Task: estimate the r²SCAN+rVV10 result for BiCs₂O₄Sb (C2, #5).
Answer: bulk modulus 28 GPa

Task: estimate the DFT-PBEsol result for AgIn₂Ni (Fm3̄m, #225).
Answer: bulk modulus 103 GPa

Task: estimate the PET-OMAD-S (machine-learned potential) result for K4H3F (Pm-3m).
Answer: bulk modulus 16 GPa

Task: estimate the PET-OMAD-S (machine-learned potential) result for defect chalcopyrite cadmium indium selenide (I4̄, #82).
Answer: bulk modulus 28 GPa

Task: estimate the PET-OMAD-S (machine-learned potential) result for AlBV (Cmcm, #63).
Answer: bulk modulus 181 GPa

Q: What does DFT-PBEsol give for ordered LiI₀.₇₅Cl₀.₂₅ (Pm3̄m, #221)?
A: The bulk modulus is 24 GPa.

Task: estimate the r²SCAN+rVV10 result for EuSnZn (Imm2, #44).
Answer: bulk modulus 51 GPa

Q: What does DFT-PBEsol give for C16 Al₂Cu (at 6 GPa)?
A: The bulk modulus is 135 GPa.
Experiment gives Al2Cu (I4/mcm) at ambient pressure a bulk modulus of 117 GPa (powder, equation of state fit).

Q: What does GFN1-xTB (tight binding) give for C₄MoSi₃ (P3m1, #156)?
A: The bulk modulus is 165 GPa.

Task: estimate the DFT-PBEsol result for ordered Mg₀.₅Zn₀.₅Te (P4̄m2, #115) (-3% biaxial strain in the (001) plane).
Answer: bulk modulus 48 GPa

Q: What does DFT-r2SCAN give for TcP (Pnma)?
A: The bulk modulus is 235 GPa.

Q: What does PET-OMat-S (machine-learned potential) give for Al₂Ti₃W₃ (R32, #155)?
A: The bulk modulus is 164 GPa.

Task: estimate the PET-OMat-S (machine-learned potential) result for S₂V₃ (R32, #155).
Answer: bulk modulus 136 GPa

Q: What does DFT-PBEsol give for zinc-blende beryllium telluride (-2% uniaxial strain along [111])?
A: The bulk modulus is 64 GPa.
As measured, unstrained BeTe (zinc blende (B3), F-43m) has a bulk modulus of 66.8 GPa (powder, 300 K).

Q: What does DFT-PBEsol give for wurtzite mercury sulfide?
A: The bulk modulus is 60 GPa.
Measurements on HgS (cinnabar, P3121) find a bulk modulus of 19.4 GPa (powder, compressibility data).

Task: estimate the DFT (LDA) result for B2 cobalt aluminide.
Answer: bulk modulus 207 GPa
As measured, it has a bulk modulus of 162 GPa.

Task: estimate the DFT-PBEsol result for rock-salt strontium sulfide (Fm3̄m, #225).
Answer: bulk modulus 53 GPa
Experimentally, it has a bulk modulus of 58 GPa.

Q: What does PET-OMat-S (machine-learned potential) give for Y2ScAlN4 (R-3m)?
A: The bulk modulus is 172 GPa.

Q: What does DFT-PBEsol give for V2CN (P-6m2)?
A: The bulk modulus is 273 GPa.

Task: estimate the DFT-r2SCAN result for AlCdLu (Imma, #74).
Answer: bulk modulus 80 GPa

Task: estimate the DFT-PBEsol result for rock-salt lithium bromide (at 15 GPa).
Answer: bulk modulus 87 GPa
Measurements on LiBr (NaCl structure, Fm-3m) find a bulk modulus of 24.27 GPa (Murnaghan fit to 45 kbar, piston displacement compression).

Task: estimate the DFT-r2SCAN result for Ag₃Mg₂Y (P3̄m1, #164).
Answer: bulk modulus 69 GPa

Task: estimate the DFT-r2SCAN result for ZnCo2Se4 (Fd-3m).
Answer: bulk modulus 95 GPa

Task: estimate the MACE-MPA-0 (machine-learned potential) result for BiGa₂O₆Sc (R3, #146).
Answer: bulk modulus 133 GPa